wurtzite AgBr; GFN1-xTB (tight binding); atomic volume 31.6 Å³ per atom [lab value: AgBr (Fm-3m): volume = 24.04 Å³/atom (diffraction)]
ZrNbSi (P3m1); PBE; formation energy from the elements -0.19 eV atom⁻¹
In<sub>2</sub>AlAsSe<sub>3</sub> (P3m1); a calculation of effective masses (r2SCAN on HSE06+D3's structure, without spin-orbit coupling) (remark: or more); hole effective mass in the heaviest direction 50 m_0
cadmoselite (CdSe), at 1 GPa; PBEsol; elastic tensor component C<sub>13</sub> 43.00 GPa; elastic tensor component C<sub>33</sub> 86.31 GPa; elastic tensor component C<sub>44</sub> 12.01 GPa; Poisson's ratio (Hill) 0.386; speed of sound (longitudinal, polycrystalline) 3.628 km/s; polycrystalline shear wave velocity 1.565 km/s [lab value: CdSe (P63mc) at ambient pressure: Poisson's ratio = 0.37, longitudinal speed of sound = 3.86 km/s (single crystal, 300 K, piezoelectrically active mode); CdSe (hexagonal, P63mc) at ambient pressure: C13 = 39.3 GPa (single crystal, constant electric field), C33 = 83.6 GPa (single crystal, constant electric field), C44 = 13.17 GPa; CdSe (hexagonal, class 6mm, P63mc) at ambient pressure: transverse speed of sound = 1540 m/s (piezoelectrically stiffened shear mode v4D)]
Sc-Rh-Ir compound Sc<sub>2</sub>RhIr (Fm-3m); PBEsol; atomic volume 16.2 Å³ per atom
Nb-Pt compound NbPt (P6<sub>3</sub>/mmc); MACE-MPA-0 (machine-learned potential); elastic tensor component C<sub>11</sub> 166.7 GPa; elastic tensor component C<sub>12</sub> 174.4 GPa; elastic tensor component C<sub>13</sub> 106.4 GPa; elastic tensor component C<sub>33</sub> 273.3 GPa; elastic tensor component C<sub>44</sub> 27.41 GPa
HfBF (P-3m1), wavelength: 633, thickness: 10; PBEsol; chroma C* 15; flat-surface solar absorptance 51 %; luminous transmittance in daylight (10 nm film) 60 %; width of the hyperbolic energy window 0.79 eV; reflectance difference between polarizations at 633 nm 12 points
chromium titanium oxide CrTi<sub>2</sub>O<sub>5</sub> (P2/m); r2SCAN+U; formation energy from the elements -2.92 eV atom⁻¹